Computed values

When SrSm$_2$FeS$_5$ [I4/mcm, #140] is calculated with r2SCAN (remark: 4f moments left out; the magnetic order is undecided), the magnetic moment per atom is 0.4 Bohr magnetons per atom.

We ran HSE06 on BaLa$_4$Ti$_4$O$_{15}$ [P3c1, #158] and found that its calculated bandgap energy is 4.5 eV. In experiments on BaLa4Ti4O15 (P-3c1), the band gap is 3.85 eV (powder, diffuse reflectance onset).

We ran r2SCAN on ScPdAuGa [F-43m] and found that its occupation n_3d per Sc atom is 1.8, its centroid of the occupied Sc 3d PDOS (E$_F$ = 0) is -2.82 eV, its occupation n_4d per Pd atom is 9.3, its centroid of the occupied Pd 4d PDOS (E$_F$ = 0) is -3.29 eV, its occupation n_5d per Au atom is 9.5 and its centroid of the occupied Au 5d PDOS (E$_F$ = 0) is -5.46 eV.

When Rb$_2$SrHfO$_4$ [P2/c, #13] is calculated with r²SCAN+rVV10, the heat of formation is -2.8 eV/atom.

We ran r2SCAN on PdAsS [Pmn2$_1$, #31] and found that its DOS at E$_F$ is 0.55 per eV per atom.

We ran r2SCAN on BeZnSn$_2$As$_4$ [I-42m, #121] (absolute temperature 600 K) and found that its κ$_L$ ∥ a (within one 100 nm grain) is 5.1 W/(m·K), its intragrain lattice thermal conductivity along b for a grain size of 100 nm is 5.1 W/(m·K) and its lattice thermal conductivity along the c axis within a single 100 nm grain is 3.4 W/(m·K).

When K$_3$InC$_{12}$O$_{12}$F$_{18}$ [P-3, #147] is calculated with r2SCAN, the calculated bandgap energy is 5.5 eV.

We ran r²SCAN+U on ferrous orthotitanate [C2/c, #15] (absolute temperature 300 K) and found that its cubic anharmonic force as a percentage of the harmonic force at classical thermal displacements is 18, its percent 4-phonon contribution to τ⁻¹ of heat-carrying phonons is 10 and its Wigner coherence term as a percentage of total κ$_L$ is 22.

We ran r2SCAN on FePdCu2 [I-4m2] and found that its mean atomic volume is 13 A^3/atom.

We ran r²SCAN+rVV10 on Rb$_2$KTl$_3$Cl$_6$ [C2/m, #12] and found that its Rb rms displacement from equilibrium along a, ⟨u_a²⟩^(1/2), at 298 K is 0.180 Å, its r.m.s. amplitude of vibration of rubidium parallel to the b axis at 298 K is 0.161 Å, its Rb c-axis RMS displacement at 298 K is 0.172 Å, its K rms displacement from equilibrium along a, ⟨u_a²⟩^(1/2), at 298 K is 0.170 Å, its r.m.s. amplitude of vibration of potassium parallel to the b axis at 298 K is 0.164 Å and its K c-axis RMS displacement at 298 K is 0.175 Å.

We ran r2SCAN on Cs2K2OsO4 [C2/m] and found that its splitting between the top valence band and the next same-spin band is 0.00 eV.

When ZrPd$_5$Zn$_4$ [P4/mmm, #123] is calculated with r2SCAN, the orbital-resolved DOS at E$_F$ for Zr 4d (eV⁻¹ per Zr atom) is 0.97, the orbital-resolved DOS at E$_F$ for Pd 4d (eV⁻¹ per Pd atom) is 0.20 and the orbital-resolved DOS at E$_F$ for Zn 3d (eV⁻¹ per Zn atom) is 0.006.

When ZnSn2F6 [P21/c] is calculated with r2SCAN, the highest polar longitudinal optical phonon frequency is 487 cm⁻¹.

When Cu$_3$NiO$_6$ [Ibca, #73] is calculated with r²SCAN+U, the volumetric mass density is 5.91 g/cm3, the ΔE vs. competing phases is 84 meV atom⁻¹ and the electronic density of states at the Fermi level N(E$_F$) is 0.32 per eV per atom.

When SrMgTe$_2$ [R-3m, #166] (absolute temperature 300 K) is calculated with r²SCAN+rVV10, the κ$_{lat}$ is 2.3 W/(m·K), the k$_L$ (no isotope scattering) is 2.3 W/(m·K), the κ$_L$ at 100 nm grain size is 1.8 W/(m·K), the phonon thermal diffusivity D$_{ph}$ is 1.8 mm²/s, the ρc_v is 1.29 MJ/(m³ K) and the heat-capacity-weighted anharmonic linewidth-to-frequency ratio in percent is 4.7.

We ran r2SCAN on Sr$_2$LuNbO$_6$ double perovskite and found that its F$_{vib}$ including zero-point energy at 50 K is 55 meV atom⁻¹, its F$_{vib}$ including zero-point energy at 100 K is 53 meV atom⁻¹, its F$_{vib}$ including zero-point energy at 200 K is 41 meV atom⁻¹, its F$_{vib}$ including zero-point energy at 298 K is 21 meV atom⁻¹, its F$_{vib}$ including zero-point energy at 600 K is -80 meV atom⁻¹ and its F$_{vib}$ including zero-point energy at 1000 K is -271 meV atom⁻¹.

We ran HSE06 on Pt$_3$Ni$_3$Zn$_2$ [Pmmm, #47] and found that its calculated bandgap energy is 0.0 eV.

When SrPdIrAl$_5$ [Imm2, #44] is calculated with PBEsol, the density of states within about 0.2 eV of the Fermi energy is 0.414 states/eV per atom, the Voigt–Reuss–Hill shear modulus is 41.53 GPa, the VRH Young's modulus is 106.7 GPa, the ν (Hill average) is 0.285, the polycrystalline longitudinal sound velocity is 4.876 km s⁻¹ and the S-wave velocity of the polycrystalline material is 2.674 km s⁻¹.

We ran optB86b-vdW on C$_6$H$_5$I$_2$N [P2$_1$2$_1$2$_1$, #19] (ε$_{biax}$ = +2% in the (010) plane) and found that its calculated minimum direct band gap is 2.754 eV.

We ran PET-MAD-S 1.6 (machine-learned potential) on YScAs [P4/nmm, #129] and found that its mean atomic volume is 22 A^3/atom.

We ran r2SCAN on ordered Hf$_{0.25}$Ti$_{0.75}$N [Cmmm, #65] and found that its plasma energy ħω_p along a is 6.8 eV, its b-axis plasma energy is 7.0 eV and its c-axis plasma frequency is 7.1 eV.

When orthorhombic Ni$_4$Nb$_2$O$_9$ [Pbcn, #60] is calculated with derived from the RPA on the spins' coupling (on r²SCAN+U's orbitals), the abs(E$_{FM}$ − E(lowest non-FM order)) in the RPA is 16 meV per magnetic atom.

We ran r²SCAN+rVV10 on CsNaGe2Cl6 [C2/c] and found that its occupation n_5p per Cs atom is 6.0, its centroid of the occupied Cs 5p PDOS (E$_{VBM}$ = 0) is -6.93 eV, its occupation n_4s per Ge atom is 1.8, its centroid of the occupied Ge 4s PDOS (E$_{VBM}$ = 0) is -5.40 eV, its occupation n_4p per Ge atom is 1.8 and its occupation n_3p per Cl atom is 5.5.

We ran r2SCAN on Ti$_6$IrGa$_3$ [P2$_1$/m, #11] and found that its ρλ figure of merit along the worst transport axis is 43.3 ×10⁻¹⁶ Ω m² and its spin polarization of the current is -2 %.